DFT results

We ran HSE06 on Li2Ba2(SO4)3 in P2_13, No. 198 and found that its mean atomic volume is 13.1 Å³/atom.
We ran r2SCAN on Cr4FeIr4 in Imm2, No. 44 and found that its mean atomic volume is 12.6 Å³/atom.
When ScHf2Ru3 in P4/mmm, No. 123 is calculated with r2SCAN, the mean atomic volume is 16.7 Å³/atom.
We ran r2SCAN on Sc5Au2Ga2 in Cmce, No. 64 and found that its mean atomic volume is 20.5 Å³/atom.
When Y2SbP in R-3m is calculated with r2SCAN+rVV10, the mean atomic volume is 25.9 Å³/atom.
We ran LAK on α-SnS in Pnma (+2% biaxial strain in the (100) plane) and found that its mean atomic volume is 29.5 Å³/atom. Experimentally, unstrained SnS (Pnma) has a volume of 24.54 Å³/atom (diffraction).
We ran r2SCAN on RbK2PrV2O8 in P-3m1, No. 164 and found that its mean atomic volume is 17.7 Å³/atom.
We ran r2SCAN on V8Co in I4/mmm, No. 139 and found that its mean atomic volume is 12.8 Å³/atom.
We ran r2SCAN+rVV10 on NiTa4S8 in P-3m1, No. 164 and found that its mean atomic volume is 17.9 Å³/atom.
We ran r2SCAN on RbSrRu2O8 in C2/m, No. 12 and found that its mean atomic volume is 18.7 Å³/atom.
When wurtzite Si0.5Ge0.5 is calculated with r2SCAN, the mean atomic volume is 21.3 Å³/atom.
We ran r2SCAN on LiNbPd16Zn8Al6 in Fm-3m, No. 225 and found that its mean atomic volume is 14.2 Å³/atom.
We ran r2SCAN+rVV10 on InAlO3 in Pnma, No. 62 and found that its mean atomic volume is 11.7 Å³/atom.
We ran r2SCAN on phenakite (Be2SiO4) and found that its mean atomic volume is 8.8 Å³/atom. In the lab, Be2SiO4 (R-3) shows a volume of 8.85 Å³/atom (diffraction).
When BaGe in Cmcm is calculated with r2SCAN, the mean atomic volume is 33.1 Å³/atom. Measurements on BaGe (Cmcm) find a volume of 32.45 Å³/atom (diffraction).
We ran r2SCAN+rVV10 on In5S4 in Pa-3, No. 205 and found that its mean atomic volume is 26.7 Å³/atom.
We ran r2SCAN on Fe5Rh in Cmmm, No. 65 and found that its mean atomic volume is 12.3 Å³/atom.
We ran HSE06 on MgAl2GeO6 in R3 and found that its mean atomic volume is 9.0 Å³/atom.
We ran MACE-MPA-0 (machine-learned potential) on Ca2Cu2AsSb in P-6m2, No. 187 (-1.2% biaxial strain parallel to (10-10)) and found that its mean atomic volume is 21.7 Å³/atom.
We ran SCAN on KInO2 in R-3m, No. 166 and found that its mean atomic volume is 14.4 Å³/atom.
We ran r2SCAN on Fe3CoNi12 in P4/mmm, No. 123 and found that its mean atomic volume is 10.8 Å³/atom.
We ran r2SCAN-L on Sr2HgO2Cl2 in C2/m, No. 12 and found that its mean atomic volume is 22.3 Å³/atom.
We ran r2SCAN+U+rVV10 on Cs2MnAuCl6 in I4/mmm, No. 139 and found that its mean atomic volume is 27.4 Å³/atom.
When CdGa2Te4 in R-3m, No. 166 is calculated with optB86b-vdW, the mean atomic volume is 31.8 Å³/atom. Experiment gives CdGa2Te4 (I-4) a volume of 31.32 Å³/atom (diffraction).
We ran HSE06+D3 on Li2PdO2 in Immm, No. 71 and found that its mean atomic volume is 9.8 Å³/atom. Experiment gives it a volume of 10.41 Å³/atom (diffraction).
When Ba3In2Ge2 in C2/m, No. 12 is calculated with r2SCAN, the mean atomic volume is 34.1 Å³/atom.
When Mg8O in F-43m, No. 216 is calculated with r2SCAN+rVV10, the mean atomic volume is 21.0 Å³/atom.
When NaAg2AcF8 in I422, No. 97 is calculated with r2SCAN, the mean atomic volume is 15.2 Å³/atom.
We ran r2SCAN on KZn2AcF8 in I-4, No. 82 and found that its mean atomic volume is 15.6 Å³/atom.
When AuPSe2 in Pm, No. 6 is calculated with rVV10, the mean atomic volume is 25.6 Å³/atom.
We ran r2SCAN+U on NaMn2CrF8 in Cmmm and found that its mean atomic volume is 12.8 Å³/atom.
We ran r2SCAN on Pt3In2Sn2 in C2/m, No. 12 and found that its mean atomic volume is 20.8 Å³/atom.